Simulation summary

| crystal | symmetry | method | average volume per atom [Å3/atom] | observed |
|---|---|---|---|---|
| ZnS | R3m | DFT (r2SCAN) | 19.6 | volume = 19.78 Å³/atom (48-layer polytype, diffraction) |